Simulation summary

Task: estimate the DFT-PBEsol result for BaGeAs2O8 (C2/m, #12) ((001) in-plane biaxial strain of -3%).
Answer: V/N 13.3 Å3/atom

Task: estimate the DFT-r2SCAN result for RbI (P63/mmc).
Answer: V/N 50.8 Å3/atom
Experimentally, RbI (Fm-3m) has a volume of 49.21 Å³/atom (diffraction).

Q: What does DFT-r2SCAN give for Sr2AuGa4Ge3 (P-4m2, #115)?
A: The interband contribution to ε2 at 3 eV is 16 and the interband contribution to ε2 at 5 eV is 6.3.

Task: estimate the r2SCAN+rVV10 result for BaMgGeS4 (P2_1/m, #11).
Answer: bulk elastic modulus 38 GPa

Q: What does DFT-PBEsol give for MgTa2O6 (P42/mnm) (-1.6% uniaxial strain along [110])?
A: The V/N is 11.3 Å3/atom.
As measured, unstrained MgTa2O6 (P42/mnm) has a volume of 11.38 Å³/atom (diffraction).

Q: What does r2SCAN+U give for RbNaNpCl6 (P-31c, #163)?
A: The NN Np–Cl separation is 2.62 angstrom, the NN Na–Cl separation is 2.80 angstrom and the NN Rb–Cl separation is 3.30 angstrom.

Task: estimate the r2SCAN+U result for BaCuCmO2(BO3) (P4bm).
Answer: energy above the hull (EAH) 0.0 meV per atom, mass per unit volume 7.88 g cm⁻³, total magnetic moment 0.00 μB per formula unit and formation energy with SOC -2.730 eV per atom

Q: What does DFT-r2SCAN give for Co2Rh3Pt4 (C2/m)?
A: The size of the spin moment per cobalt atom with spin-orbit interaction included is 2.28 μ_B, the size of the spin moment per rhodium atom with spin-orbit interaction included is 0.89 μ_B, the size of the spin moment per platinum atom with spin-orbit interaction included is 0.34 μ_B and the total ms (with SOC) is 8.22 μB per formula unit.

Q: What does DFT-PBEsol give for In3Al3P2As4 (P3m1, #156) ((0001) in-plane biaxial strain of -1.5%)?
A: The directionally averaged hole effective mass (harmonic mean) is 0.147 m₀, the elastic strain energy is 4.967 meV per atom and the mean in-plane stress σ∥ (positive = tensile) is -2.179 GPa.

Q: What does r2SCAN+rVV10 give for the (010) surface of MgMoO4 (P-1)?
A: The surface energy is 0.66 J m-2.

Q: What does r2SCAN with HSE06 band edges give for a V(O) center in α-alumina (R-3c, #167) (at the allowed chemical potentials that minimize its formation energy)?
A: The formation energy at the VBM for charge state -4 is 35.00 eV.

Task: estimate the HSE06@PBE result for a Nb(Ta) center in Ta2O5 (tantalum pentoxide) (Cmmm, #65) (1 in every 8 substituted).
Answer: calculated largest energy gap near the Fermi level 3.893 eV and calculated energy of the lowest unoccupied state relative to the highest occupied state 3.893 eV
As measured, undoped Ta2O5 (phase not stated) has a band gap of 3.9 eV.

Task: estimate the DFT-r2SCAN result for hcp Ru (P63/mmc).
Answer: elastic compliance sum S11 + S12 at 0 K 1.43 1/TPa, compliance coefficient S13 (0 K) -0.38 1/TPa and compliance coefficient S33 (0 K) 1.67 1/TPa

Task: estimate the DFT-r2SCAN result for Cu2Ga2Se3S (C2) (at 300 K).
Answer: a-axis lattice thermal conductivity of a single 100 nm grain 3.0 W/mK, b-axis κph within one 100 nm crystallite 3.0 W/mK and lattice thermal conductivity along the c axis within a single 100 nm grain 2.8 W/mK

Q: What does DFT (LDA) give for Sc3Ir2CoSn3 (P-62m, #189)?
A: The density of electronic states g(E) within roughly 0.4 eV on either side of the Fermi level is 0.614 states/eV per atom, the near-EF spin polarization is -3.99 % and the largest on-site spin moment is 0.175 μ_B.

Q: What does r2SCAN shifted to the HSE06 gap give for Na2BeGeSe4 (I-4, #82)?
A: The ordinary index no at 589 nm (E ⊥ c) is 2.51 and the nc(589 nm) is 2.44.

Task: estimate the DFT-HSE06 result for a (001)-oriented surface of NaH3Se2O6 (sodium trihydrogen selenite) (P2_1/c, #14) (top layer O, then HSe, from the bulk band edges).
Answer: VBM depth below vacuum 7.20 eV

Q: What does DFT-r2SCAN give for YCu2Ge2 (P4/nmm, #129)?
A: The reflectivity for light of wavelength 450 nm is 53 %, the reflectivity for light of wavelength 550 nm is 52 %, the reflectivity for light of wavelength 633 nm is 52 % and the reflectivity for light of wavelength 650 nm is 52 %.

Q: What does DFT-r2SCAN give for ZrWO4 (P-42_1m, #113)?
A: The V/N is 12.0 Å3/atom.

Task: estimate the r2SCAN with HSE06 band edges result for a Cl(O) center in Y2ZnO4 (C2/m, #12) (4i, frac. coords. 0.3 0 0.93, growth conditions minimizing the defect's E_form).
Answer: formation energy at the VBM for charge state +1 -1.65 eV, formation energy at the VBM for charge state 0 1.58 eV and formation energy at the VBM for charge state -1 3.97 eV

Q: What does DFT-r2SCAN give for LiAlTe2 (lithium aluminum telluride) (I-42d, #122)?
A: The calculated band gap Eg is 2.78 eV.

Task: estimate the PET-OMat-S (machine-learned potential) result for NbCo2Zn (Fm-3m, #225) ((001) in-plane biaxial strain of +1.2%).
Answer: V/N 13.1 Å3/atom

Q: What does r2SCAN+rVV10 give for Gd2SnI2 (P-3m1) (at 300 K)?
A: The median speed of heat-carrying phonons along the lowest-κ direction is 0.70 km s⁻¹ and the median lifetime of heat-carrying phonons along the direction of lowest thermal conductivity is 60 ps.

Task: estimate the r2SCAN+rVV10 result for AlOCl (aluminum oxychloride) (Pca2_1, #29).
Answer: main component Vzz of the EFG tensor at Al -1.99 ×10²¹ V/m², EFG asymmetry parameter η at the Al site 0.32, absolute value of the nuclear quadrupole coupling constant of aluminum 7.07 MHz, highest zero-field quadrupole resonance frequency of the Al nuclei 2.08 MHz, main component Vzz of the EFG tensor at O -5.68 ×10²¹ V/m² and EFG asymmetry parameter η at the O site 0.08